r2SCAN with spin–orbit coupling run on AgBiS2 (space group R-3m) (remark: The undoped crystal's own electrons and holes change the coefficient by 10 μV/K or more up to 10¹⁹ per cm³ at 600 K and up to 10²⁰ at 900 K, and the second set's often at heavier doping and lower temperature too. Those values hang on the gap, and on giving electrons and holes the same relaxation time. r2SCAN usually makes a gap too narrow. HSE06 gives these bands a gap of 0.67 eV) finished: 300 K thermoelectric power (TEP) without doping = 51 μV K⁻¹, 600 K thermoelectric power (TEP) without doping = 116 μV K⁻¹, 900 K thermoelectric power (TEP) without doping = 138 μV K⁻¹
r2SCAN+D3(BJ) run on hexagonal Te₂Se (space group P6₃mc) (remark: without LO-TO splitting) finished: highest optical phonon frequency at Γ = 204 cm^-1
r2SCAN run on tetragonal intermetallic Sr₂Zn₄AlSn₃ (space group P-4m2), Y substituting for Sr, on 1 of 8 sublattice sites finished: near-Fermi-level density of states (DOS, window half-width ≈ 0.4 eV) = 0.212 states/eV per atom
PBEsol run on rhombohedral Al₇P₂As₃N₂ (space group R3m) finished: computed band gap = 0.00 eV
r2SCAN+rVV10 run on Ba5SnCl5 (space group C2/m), 119Sn Mössbauer spectrum finished: chemical isomer shift of tin relative to SnO₂ or CaSnO₃ = 2.02 mm/s, tin quadrupole splitting Δ = 0.51 mm/s, principal component of the electric field gradient at the tin site = 5.34 ×10²¹ V/m², η of the EFG at Sn = 0.98
r2SCAN+rVV10 run on monoclinic YCuTe₂ (yttrium copper telluride) (space group P2/m) finished: elastic shear modulus = 23 GPa, Young's modulus (Y) = 59 GPa
r2SCAN run on orthorhombic intermetallic CrCu₃ (space group Pmmn), +2% (001) biaxial strain, out-of-plane dimension fixed finished: net magnetization = 0.00 μB per atom
r2SCAN with spin–orbit coupling run on LiRhP4O12 (space group C2/c) finished: r2SCAN+SOC band gap = 2.08 eV
CHGNet 0.3.0 (machine-learned potential) run on Sc3CoPt2 (space group P4/mmm), at 8 GPa (remark: doubtful: it relaxed to a cell whose proportions differ from the given one's by over 8%) finished: volume per atom = 16.2 Å3/atom
r2SCAN run on orthorhombic intermetallic NbNiPd (space group Pmmm), superlattice with 1/1 periodicity finished: near-Fermi-level density of states (DOS, window half-width ≈ 0.4 eV) = 0.676 states/eV per atom
r2SCAN run on tetragonal intermetallic FeCo₃Pt₂Ni₂ (space group P-4m2), at 4 GPa finished: volume per atom = 12.0 Å3/atom
r2SCAN run on rhombohedral intermetallic Ta₃V₈Ir (space group R3m) finished: ΔE_f = -0.19 eV per atom
r2SCAN+U run on orthorhombic TiRe₂O₆ (titanium rhenium oxide) (space group Pbcn) finished: incompressibility = 254 GPa
r2SCAN run on MgCrN2 (space group R-3m) finished: computed band gap = 0.00 eV
r2SCAN shifted to the HSE06 gap run on tetragonal GaTiTaO₆ (gallium titanium tantalum oxide) (space group P4₂nm) finished: refractive index for 589 nm light polarised normal to the c axis = 2.24, n_c(589 nm) = 2.37
r2SCAN run on cubic La₄Se₃S (space group Pm-3m), with the lattice vectors of Y₄Se₃S finished: average nearest-neighbor distance = 2.853 Å, ⟨d⟩ from the La site to its 6 NNs = 2.853 Å
HSE06 run on monoclinic LiSr₃MoO₆ (lithium strontium molybdenum oxide) (space group C2/c) finished: largest magnitude of the magnetisation integrated over one Mo-centred atomic sphere = 0.50 Bohr magnetons
MACE-MPA-0 (machine-learned potential) run on tetragonal intermetallic Ti₂CrMo (space group P4/mmm) finished: incompressibility = 126 GPa
PBEsol+SOC run on rhombohedral manganese fluorotitanate (space group R-3) finished: net magnetization = 0.62 μB per atom
r2SCAN+rVV10 run on trigonal YGaCl (yttrium gallium chloride) (space group P-3m1) finished: computed band gap = 0.00 eV
r2SCAN+rVV10 run on non-crystalline Ge₀.₃₆Te₀.₃₃Sb₀.₃₁ (remark: a learned potential made the glass) finished: volumetric mass density = 5.79 g/cm^3
optB86b-vdW run on tetragonal intermetallic RePt₃ (space group I4/mmm) finished: computed band gap = 0.00 eV
r2SCAN+U+rVV10 run on monoclinic RbLiFe₂Cl₈ (rubidium lithium iron chloride) (space group C2/m) finished: antiferromagnetic transition temperature = 5.6 K, magnetic transition temperature (MFA) = 13 K, Weiss temperature θ_W = -11 K
r2SCAN run on zinc monoselenide, H in an interstitial position finished: transition level (+1/-1) above E_v = 1.30 eV
PBEsol run on YVO4 (space group I41/amd), Ir substituting for V, 16.7% Ir (remark: doubtful) finished: computed widest DOS gap near the Fermi level E_F = 1.600 eV [lab value: undoped YVO4 (zircon, I41/amd): band gap 3.8 eV (single crystal, optical absorption and reflectance)]
r2SCAN run on orthorhombic Li₂PdF₅ (lithium palladium fluoride) (space group Cmcm) finished: energy offset ΔE to the next same-spin valence band = 0.00 eV
r2SCAN run on Y4RhIn3 (space group P4/mmm) finished: mean Bader charge on yttrium atoms = 1.45 e, mean Bader charge on rhodium atoms = -1.90 e, mean Bader charge on indium atoms = -1.31 e
r2SCAN run on Ta2WBe2 (space group P4/mbm) finished: volume per atom = 13.5 Å3/atom
HSEsol run on hexagonal intermetallic BaAg₂ (space group P6/mmm) finished: near-Fermi-level density of states (DOS, window half-width ≈ 0.4 eV) = 0.374 states/eV per atom
PBEsol run on orthorhombic La₂Zn₃Ge (lanthanum zinc germanide) (space group Pmm2), Cd substituting for Zn (next to 2 Ge and 1 Zn), on 1 of 12 sublattice sites finished: substitution energy E_sub = 0.30 eV
r2SCAN run on tetragonal intermetallic HfTiZn (space group P4/nmm) finished: principal component of the electric field gradient at the hafnium site = -0.59 ×10²¹ V/m², η of the EFG at Hf = 0.00, Hf quadrupolar coupling magnitude = 48.3 MHz, frequency of the uppermost Hf NQR line = 10.4 MHz, principal component of the electric field gradient at the titanium site = 0.90 ×10²¹ V/m², η of the EFG at Ti = 0.00
r2SCAN run on hexagonal intermetallic Mg₃Ni₂CuIn₃ (space group P-62m) finished: interband imaginary permittivity ε″ at 3 eV = 18, interband imaginary permittivity ε″ at 5 eV = 4.9